Task: estimate the hybrid DFT (HSE06) result for ZrMo2O8 in P-31c.
Answer: theoretical band gap 4.49 eV

Task: estimate the HSEsol result for ZnHoCsTe3 in Cmcm, orthorhombic.
Answer: volume 35.1 A^3/atom
As measured, it has a volume of 35.31 Å³/atom (153 K, diffraction).

Task: estimate the r2SCAN+rVV10 with HSE06 band edges result for P6/mmm LaCu2(10-11) on P63mc GaN(10-10) (remark: this method failed a lab check: a barrier's change between two metals on one substrate).
Answer: electron barrier height 1.26 eV and hole barrier height 1.94 eV

Task: estimate the MACE-MPA-0 (machine-learned potential) result for Sc5Ga3 in P4/mmm (remark: doubtful: it relaxed to a cell whose proportions differ from the given one's by over 8%).
Answer: G_VRH 22.61 GPa, polycrystalline Young's modulus (Hill) 61.06 GPa, C11 98.66 GPa, C12 47.29 GPa, C13 67.02 GPa and C33 66.61 GPa

Task: estimate the DFT (r2SCAN) result for Ni2MgY2 in P4/mbm, tetragonal.
Answer: 4d orbital population per Y atom (occupied states) 2.3, barycentre of the filled part of the Y 4d band referenced to the Fermi energy -2.03 eV, 3d orbital population per Ni atom (occupied states) 8.9 and barycentre of the filled part of the Ni 3d band referenced to the Fermi energy -1.81 eV

Task: estimate the DFT (r2SCAN) result for Cs3AlGe2O7 in C2/c.
Answer: magnitude of CQ(Ge) 42.8 MHz and frequency of the uppermost Ge NQR line 6.96 MHz

Task: estimate the AM05 result for fcc Cu (+2% uniaxial strain along [001]).
Answer: in-plane ρ0 × λ (⊥ c) 6.559 10⁻¹⁶ Ω m², ρλ along the c-axis 6.483 10⁻¹⁶ Ω m², total energy per atom referenced to zero strain 0.963 meV atom⁻¹ and uniaxial tensile stress (negative in compression) 1.657 GPa

Task: estimate the hybrid DFT (HSE06) result for Al2SrTe4 in P4/nbm, tetragonal.
Answer: theoretical lowest direct bandgap 2.16 eV, theoretical E_gap with SO coupling 1.93 eV and theoretical spin-orbit-corrected direct band-gap energy 1.93 eV

Task: estimate the DFT (r2SCAN) result for Ti5InSe8 in C2/m, monoclinic.
Answer: μ_0M_s 0.15 T and spin polarization of the density of states at the Fermi level 33 %

Task: estimate the r2SCAN+rVV10 result for C14H11EuN2O11 in P-1.
Answer: local magnetic moment on Eu 5.98 μB

Q: What does DFT (r2SCAN) give for Ga5Pt2Sr5 in C2/m, monoclinic?
A: The shortest Pt–Ga bond length is 2.51 angstrom, the closest Ga–Ga contact distance is 2.95 angstrom, the shortest Sr–Pt bond length is 3.15 angstrom and the shortest Sr–Ga bond length is 3.25 angstrom.

Task: estimate the DFT (r2SCAN) result for Zr6C2ON3 in C2/m, monoclinic.
Answer: L* 88, CIELAB a* -7, b* coordinate in CIELAB colour space 36 and chroma (C*ab) 37

Q: What does DFT (r2SCAN) give for TcLiNa3O5 in P-1, triclinic?
A: The shortest Tc–O bond length is 1.84 angstrom, the shortest Li–O bond length is 1.99 angstrom and the shortest Na–O bond length is 2.23 angstrom.

Q: What does DFT (r2SCAN) give for GaIrNb in P-6m2, hexagonal?
A: The formation enthalpy is -0.62 eV per atom.

Q: What does DFT (r2SCAN) give for Au5Cu2Sr4 in P2/m, monoclinic?
A: The plasma frequency ωp is 3.66 eV, the root-mean-square Fermi velocity is 6.55 ×10⁵ m/s, the ρ0 × λ is 25.7 ×10⁻¹⁶ Ω m², the ħω_p,min is 3.27 eV, the largest intraband plasma frequency is 4.00 eV and the product of resistivity and electron mean free path along the most favourable axis is 21.5 ×10⁻¹⁶ Ω m².

Q: What does DFT (r2SCAN) give for NbZr2B6 in P6/mmm, hexagonal?
A: The σ_abs/V for a small spherical nanoparticle in water at λ = 400–700 nm is 16 μm²/μm³ and the σ_abs/V for a small spherical nanoparticle in water at λ = 700–1350 nm is 7.0 μm²/μm³.